Values from experiment

## C14H26CoO6 (P-1, Z = 1, 298 K, diffraction)
Experimental results
conventional cell volume: 417.4 Å³